| Compound | Symmetry | Case | Theory | Remark | Result | lab value |
|---|---|---|---|---|---|---|
| Tb3InN | Pm-3m | - | PBEsol, at 300 K with vibrations | - | PBEsol volume at room temperature including vibrational effects 22.06 Å³/atom | volume 22.29 Å³/atom (diffraction) |
| NiCrP2O8 | C2/m | - | DFT-r2SCAN | - | calculated density 4.02 g/cc; formation energy with respect to competing phases 19 meV atom⁻¹; cohesive energy (E_coh) 5.25 eV/atom; N(EF) 0.38 per eV per atom | - |
| Ti-Ag-Al compound TiAgAl2 | P4/mmm | - | PET-OMAD-S (machine-learned potential) | - | wavenumber of the lowest-lying optical phonon at the Brillouin zone centre (negative if imaginary) 139.7 cm^-1 | - |
| CuBi2O2I3 | P21/m | - | r2SCAN+rVV10 | - | formation energy -0.85 eV/atom | - |
| tin silicide SnSi2 | I-4m2 | keeping the GeSi2 lattice | DFT-PBEsol | - | ⟨dNN⟩ 2.362 Å; ⟨d⟩ from the Sn site to its 4 NNs 2.446 Å | - |
| cubic BP | - | at 4 GPa | PET-MAD-S 1.6 (machine-learned potential) | - | mean atomic volume 11.4 Å³/atom | BP (F-43m) at ambient pressure: volume 11.68 Å³/atom (diffraction) |
| SiO2 | C2 | - | DFT-PBE | - | mean atomic volume 13.2 Å³/atom | SiO2 (P3221): volume 12.58 Å³/atom (298 K, diffraction) |
| Ru(001) surface | Fm-3m | 13.1 Å thick film | DFT (LDA) | - | calculated energy gap 0.00 eV | bulk Ru (phase not stated): band gap 0 eV (a metal, no gap) |
| strontium indium arsenide Sr3In2As4 | C2/c | - | evGW0 | - | calculated energy gap 1.54 eV | - |
| PaNaKr2Cl6 | P312 | - | DD-r2SCANH with spin-orbit coupling | - | calculated energy gap 6.91 eV | - |
| cesium thorium bromide Cs2ThBr6 | P-3m1 | - | r2SCAN+rVV10 | - | highest Γ-point phonon frequency without LO–TO splitting 192 cm^-1; wavenumber of the most intense Raman band in the 120–400 cm⁻¹ region 192 cm^-1; scattering efficiency S of the strongest band at Raman shifts from 120 to 400 cm⁻¹ 146.1 10⁻⁹ per cm and steradian; Raman efficiency summed over all non-longitudinal modes between 120 and 400 cm⁻¹ 151.6 10⁻⁹ per cm and steradian; peak area of the strongest Raman mode in the 120–400 cm⁻¹ region normalized to the area of the entire spectrum 29 % | - |
| NaCl-type SrO | - | - | DFT-PBEsol | - | mean atomic volume 16.9 Å³/atom | volume 14.99 Å³/atom (diffraction) |
| CaBi2IBr3 | P21/m | - | r2SCAN+rVV10 | - | mean atomic volume 36.5 Å³/atom | - |
| ordered CaGeI0.5Cl2.5 | R-3m | - | r2SCAN+rVV10 | - | net magnetic moment μ 0.00 μ_B/atom | - |
| GaBAs2 | P-4m2 | ε_[110] = -3.6%, uniaxial | SCAN | - | calculated energy gap 0.24 eV | - |
| yttrium beryllium molybdenum oxide Y2BeMoO7 | Cm | - | DFT-HSE06 | - | calculated min. direct gap 3.76 eV | - |
| Al2CuAsSe2 | I-4m2 | - | AMSET in r2SCAN with spin-orbit coupling | - | μh (AMSET, 300 K) 48 cm2/V·s; AMSET power factor S²σ at optimal hole doping at room temperature 16.4 μW/(cm K²); p-type Seebeck coefficient S (10¹⁹ cm⁻³, 300 K, AMSET) 372 μV K⁻¹ | - |
| Ba2Hg2O3I2 | P-1 | - | DFT-r2SCAN | - | mean atomic volume 27.8 Å³/atom | - |
| indium lead telluride In6PbTe2 | I4mm | - | DFT-r2SCAN | - | solar absorptance of a flat surface 31 %; Q_LSP (−ε′/ε″) at 350 nm 0.89; 350 nm reflectivity 63 %; T_vis (daylight, 10 nm thick film) 20 %; difference in %R between polarizations (λ = 350 nm) 13 points; ratio of the two largest principal plasma energies (smaller/larger) 1 | - |
| lithium protactinium oxide LiPaO3 | Pnma | - | DFT-r2SCAN | - | calculated density 8.68 g/cc; cohesive energy (E_coh) 6.65 eV/atom | - |
| diamond-cubic Ge | Fd-3m | at 1.5 GPa | DFT-PBEsol | without LO-TO splitting | top zone-centre optical mode 293 cm^-1 | Ge (diamond, Fd-3m) at ambient pressure: highest zone-centre phonon 300.7 cm⁻¹ (single crystal, 298 K, Raman scattering) |
| HfSiC2 | P-4m2 | keeping the GeSiC2 lattice | DFT-PBEsol | - | ⟨dNN⟩ 1.884 Å; ⟨d⟩ from the Hf site to its 4 NNs 2.041 Å | - |
| barium lead sulfide BaPbS2 | P4/mmm | - | DFT-r2SCAN | - | r2SCAN-calculated ε_inf 8.47 | - |
| copper niobium iodide CuNbI6 | P1 | - | r2SCAN+rVV10 | - | calculated density 5.44 g/cc; formation energy with respect to competing phases 12 meV atom⁻¹; cohesive energy (E_coh) 2.89 eV/atom | - |